Within HSE06, CaF₁₂Mn₃Rb₄ (space group Im-3m) is found to have a size of the largest magnetic moment inside any manganese atomic sphere of 4.24 μ_B. Within HSE06, Bi2ZnVO6 (space group P4mm) is found to have a size of the largest magnetic moment inside any vanadium atomic sphere of 0.71 μ_B. CoMg₁₄O₁₆V (space group P4/mmm) was studied in HSE06, where its size of the largest magnetic moment inside any cobalt atomic sphere equals 2.61 μ_B and its size of the largest magnetic moment inside any vanadium atomic sphere equals 2.19 μ_B. Within HSE06, BaFeIrO₆ (space group P312) is found to have a size of the largest magnetic moment inside any iron atomic sphere of 3.58 μ_B, a size of the largest magnetic moment inside any iridium atomic sphere of 1.12 μ_B and a size of the largest magnetic moment inside any oxygen atomic sphere of 0.27 μ_B. F₁₁Hf₂Sn (space group Ibam) was studied in HSE06, where its size of the largest magnetic moment inside any tin atomic sphere equals 0.28 μ_B. C₄H₁₂CuN₂O₆ (space group C2/c) was studied in HSE06, where its size of the largest magnetic moment inside any copper atomic sphere equals 0.74 μ_B. Within HSE06, CCrNa₂O₇P (space group P2₁/m) is found to have a size of the largest magnetic moment inside any chromium atomic sphere of 2.49 μ_B. N₂Sr (space group P4₂/mnm) was studied in HSE06, where its size of the largest magnetic moment inside any nitrogen atomic sphere equals 0.29 μ_B. Within HSE06, H₆N₂NiO₆V₂ (space group Pnma) is found to have a size of the largest magnetic moment inside any nickel atomic sphere of 1.71 μ_B. Within HSE06, BaDyFe4O7 (space group P21) (remark: 4f moments left out) is found to have a size of the largest magnetic moment inside any iron atomic sphere of 3.75 μ_B and a size of the largest magnetic moment inside any oxygen atomic sphere of 0.20 μ_B. CuO₇RaTe₂ (space group Ama2) was studied in HSE06, where its size of the largest magnetic moment inside any copper atomic sphere equals 0.75 μ_B. Within HSE06, Br₆Cs₂FePb (space group Immm) is found to have a size of the largest magnetic moment inside any iron atomic sphere of 3.62 μ_B. Rb2TcO4 (space group Pnma) was studied in HSE06, where its size of the largest magnetic moment inside any technetium atomic sphere equals 0.42 μ_B. Within HSE06, Cu₂F₇Tl₃ (space group I4/mmm) is found to have a size of the largest magnetic moment inside any copper atomic sphere of 0.82 μ_B. Hf₈NiTe₆ (space group Pmmn) was studied in HSE06, where its size of the largest magnetic moment inside any nickel atomic sphere equals 0.12 μ_B. Within HSE06, Al₂CuSSe₃ (space group P1) is found to have a size of the largest magnetic moment inside any copper atomic sphere of 0.40 μ_B and a size of the largest magnetic moment inside any selenium atomic sphere of 0.14 μ_B. CrMn₅O₂₄P₆ (space group P1) was studied in HSE06, where its size of the largest magnetic moment inside any manganese atomic sphere equals 4.31 μ_B and its size of the largest magnetic moment inside any chromium atomic sphere equals 2.41 μ_B. Within HSE06, F₆FeSbTl (space group P1) is found to have a size of the largest magnetic moment inside any iron atomic sphere of 3.38 μ_B. Within HSE06, C₁₀H₆Cu₃N₁₆O₄ (space group P2₁/c) is found to have a size of the largest magnetic moment inside any copper atomic sphere of 0.70 μ_B. KTP-type KO₅PV was studied in HSE06, where its size of the largest magnetic moment inside any vanadium atomic sphere equals 0.76 μ_B. Cl₆LaU (space group P-6) was studied in HSE06, where its size of the largest magnetic moment inside any uranium atomic sphere equals 2.78 μ_B. C8H10CuN4O6 (space group P-1) was studied in HSE06, where its size of the largest magnetic moment inside any copper atomic sphere equals 0.76 μ_B. Mn₂ZrF₈·6H₂O (space group C2/c) was studied in HSE06, where its size of the largest magnetic moment inside any manganese atomic sphere equals 4.26 μ_B. Within HSE06, FeIrO₆Ti (space group P-31c) is found to have a size of the largest magnetic moment inside any iron atomic sphere of 4.04 μ_B and a size of the largest magnetic moment inside any iridium atomic sphere of 0.76 μ_B. Within HSE06, ZnNiTiO4 (space group Imma) is found to have a size of the largest magnetic moment inside any nickel atomic sphere of 1.69 μ_B. Ti3Te2Se2 (space group C2/m) was studied in HSE06, where its size of the largest magnetic moment inside any titanium atomic sphere equals 1.21 μ_B. Within HSE06, brucite-type H₂MnO₂ is found to have a size of the largest magnetic moment inside any manganese atomic sphere of 4.30 μ_B. As measured, it has an ordered moment of 4.95 μB (powder, for Mn, low-temperature magnetic structure determination). Within HSE06, F₈K₃NiTl₃ (space group R-3m) is found to have a size of the largest magnetic moment inside any nickel atomic sphere of 1.77 μ_B. MgSe₂Y (space group R3m) was studied in HSE06, where its size of the largest magnetic moment inside any yttrium atomic sphere equals 0.33 μ_B. Ca₁₁O₂₄Re₄ (space group I4₁) was studied in HSE06, where its size of the largest magnetic moment inside any rhenium atomic sphere equals 0.40 μ_B. CoO₈PbSe₂ (space group C2/m) was studied in HSE06, where its size of the largest magnetic moment inside any cobalt atomic sphere equals 2.62 μ_B. Within HSE06, Li2CdCrCl6 (space group P1) is found to have a size of the largest magnetic moment inside any chromium atomic sphere of 3.47 μ_B.